Computed values

crystal, symmetry, case, functional, remark, result, experimental value
MgAl2GeN4, "Pm, monoclinic", "neutral antisite magnesium on the germanium sublattice, relative to the pure elements, supercell of 32 atoms", r2SCAN+D3(BJ)-ATM, -, formation energy 2.25 eV, -
In2AsSe, P4/mmm, -, r²SCAN, "metallic, and in good metals electrons carry most of the heat", B/G 1.75; vl 4.20 km s⁻¹; shear-wave speed cs 2.39 km s⁻¹; average acoustic velocity 2.66 km s⁻¹; Debye temp. 276 K; κ_min 0.61 W m⁻¹ K⁻¹, -
CsKS, "Pnma, orthorhombic", -, MS-PBEl, -, calculated Eg (direct) 2.968 eV, -
Rb6H4Se, "Cmcm, orthorhombic", -, r2SCAN+rVV10, -, first-neighbor distance r(Rb–H) 2.83 Å; first-neighbor distance r(Rb–Se) 3.29 Å, -
cubic BaSnO3(110) with a cubic FeCo(110) overlayer, -, -, r2SCAN+rVV10, this method failed a lab check: work of separation, separation work 2.41 J m⁻², -
zirconium pentatelluride, "Cmcm, orthorhombic", uniaxial strain ∥ [001]: -1.5%, revPBE0, -, calculated VBM–CBM gap 0.54 eV, "unstrained ZrTe5 (orthorhombic Cmcm): band gap = 0.01 eV (single crystal, 2 K, magneto-optical transmission)"
Tl3CdFe2F9, "C2, monoclinic", -, r2SCAN+U shifted to the HSE06 gap, -, static refractive index n(0) 1.81; ε_inf 3.27; real part of the complex refractive index at 589 nm 1.85; optical anisotropy Δn in the long-wavelength limit 0.004; birefringence at a wavelength of 589 nm 0.005; photon energy at which the direct absorption coefficient reaches 1 μm⁻¹ 4.82 eV, -
WMnAs2, "Pmn21, orthorhombic", -, r²SCAN, -, V/N 16.1 Å³ per atom, -
NdPa2O6, "P-3m1, trigonal", (01-12) slab, r2SCAN+rVV10, -, electron work function 2.52 eV, -
Ga3AlAsSb3, Pmm2, -, PBEsol, -, lowest q = 0 optical phonon frequency ν_opt (minus sign if imaginary) 49.89 1/cm, -
TaFeCoGa, "F-43m, cubic", -, r²SCAN, -, Fe spin moment magnitude (with SOC) 1.56 μ_B; Co spin moment magnitude (with SOC) 1.25 μ_B, -
Cu4SnGeS6, "P1, triclinic", 2/2 superlattice, PBEsol, -, ρ 4.706 g/cm^3; mean NN distance 2.269 Å; a 6.494 Å; length of lattice vector b 6.499 Å; lattice parameter c 12.49 Å; mean interatomic distance between tin and its 4 nearest neighbouring atoms 2.454 Å, -
GeTa2Te6, "P21/c, monoclinic", -, r2SCAN+rVV10, -, formation enthalpy -0.23 eV atom⁻¹, -
AgMg2GaTe4, "I-42m, tetragonal", conduction-band electrons, r2SCAN + SOC, -, "Seebeck coefficient (1e+18 cm⁻³ doping, 900 K) -599 uV/K; Seebeck coefficient (1e+19 cm⁻³ doping, 900 K) -402 uV/K; Seebeck coefficient (1e+20 cm⁻³ doping, 900 K) -219 uV/K; Seebeck coefficient (1e+21 cm⁻³ doping, 900 K) -86 uV/K", -
Ag4ZnAl2, R-3m, -, r²SCAN, -, first-neighbor distance r(Ag–Al) 2.63 Å; first-neighbor distance r(Ag–Zn) 2.73 Å, -
FeCo2PtN, "P4/mmm, tetragonal", -, r²SCAN, -, magnetic moment per atom 1.32 Bohr magnetons per atom, -